Calculated properties

compound  space group  case  theory  remark  result  measured
Ta2AlC  R3m  (11-20) surface, 4.6 Å film  DFT (r2SCAN)  -  calculated band gap 0.00 eV  bulk Ta2AlC (211 MAX phase, P63/mmc): band gap 0 eV (a metal, no gap)
Cl4 In2 Sr1  No. 12  -  r²SCAN+rVV10  -  hole mass (at 6° from a) 0.81 m_e; hole mass (along b) 1.9 m_e; hole mass (at 6° from the normal to the ab plane) 10 m_e  -
Ca2 In1 O6 Pt1  No. 14  -  DFT (r2SCAN)  -  nearest neighbours (Pt–O) 1.99 Å; nearest neighbours (In–O) 2.14 Å; nearest neighbours (Ca–O) 2.31 Å  -
Ti2Pd8Zn  C2/m  -  DFT (r2SCAN)  -  mean Bader basin volume (Ti) 9.4 Å³; mean Bader basin volume (Pd) 16.7 Å³; mean Bader basin volume (Zn) 11.9 Å³  -
YScO3(100) (Pnma)/CaZrO3(100) (Pnma) heterojunction, coincidence cell 2  -  -  r²SCAN+rVV10 with HSE06 band edges  -  valence offset (film less substrate) 0.460 eV; conduction offset (film less substrate) 1.13 eV  -
Cu2 O4 P1  No. 2  -  PBEsol+U  without LO-TO splitting  top optical phonon 1138 cm⁻¹  -
Ca2 Cu4 Ga3 Ge1  No. 115  -  DFT (r2SCAN)  -  states at the Fermi level per eV per atom of its element (Ca 3d) 0.37; states at the Fermi level per eV per atom of its element (Cu 3d) 0.11; states at the Fermi level per eV per atom of its element (Ga 4s) 0.056; states at the Fermi level per eV per atom of its element (Ga 4p) 0.52; states at the Fermi level per eV per atom of its element (Ge 4s) 0.053; states at the Fermi level per eV per atom of its element (Ge 4p) 0.27  -
Ge1 Ir1 P1  No. 31  -  DFT (r2SCAN)  -  shear modulus 127 GPa; Young's modulus 310 GPa; Poisson ratio 0.22; density 10.3 g/cm³; hydrostatic bulk modulus 181 GPa; universal anisotropy index 0.47  -
Y2RuGeSi  C2/m  -  DFT (r2SCAN)  -  magnetisation 0.031 T; spin polarisation at Fermi level 40 %  -
Cs1 Pt1 Sn2  No. 63  -  hybrid DFT (HSE06)  -  calculated band gap 0.00 eV  -
YCuIn2  I4/mmm  -  DFT (r2SCAN)  -  mean Bader charge (Y) 1.53 e; mean Bader charge (Cu) -0.67 e; mean Bader charge (In) -0.43 e  -
olivine magnesium orthogermanate  -  F atom occupying an O lattice site, 8d site (0.16, 0.52, 0.27)  r²SCAN with HSE06 band edges  further charges may be stable  transition level above valence band (+1/-1) 4.22 eV; transition level below conduction band (+1/-1) 1.25 eV  -
rhombohedral LAO  No. 167  temperature: 300  Boltzmann equation in PBEsol  -  mean lattice thermal conductivity at 300 K by the Boltzmann equation in PBEsol 7.69 W/(m K); lattice thermal conductivity in its worst direction at 300 K by the Boltzmann equation in PBEsol 7.07 W/(m K); ratio of the best direction's lattice thermal conductivity to the worst's at 300 K by the Boltzmann equation in PBEsol 1.26; mean width of the phonons, as a share of their frequency, at 300 K by the Boltzmann equation in PBEsol 2.40 %; share of the lattice thermal conductivity that is tunnelling between modes at 300 K by the Boltzmann equation in PBEsol 9.63 %  thermal conductivity 11.5 W/(m K) (295 K, dc heated bar)
Al7 As5 Sb2  No. 119  -  DFT-PBEsol  -  volume 24.5 Å³ per atom  -
Au2 Ba3 Ga2  No. 71  -  DFT (r2SCAN)  -  reflectance (450 nm) 45 %; reflectance (550 nm) 51 %; reflectance (633 nm) 59 %; reflectance (650 nm) 60 %  -
calcium tungstate (CaWO4)  No. 88  -  DFT (r2SCAN)  -  percent change of axes for 1 percent of volume (a) 0.30; percent change of axes for 1 percent of volume (c) 0.40  -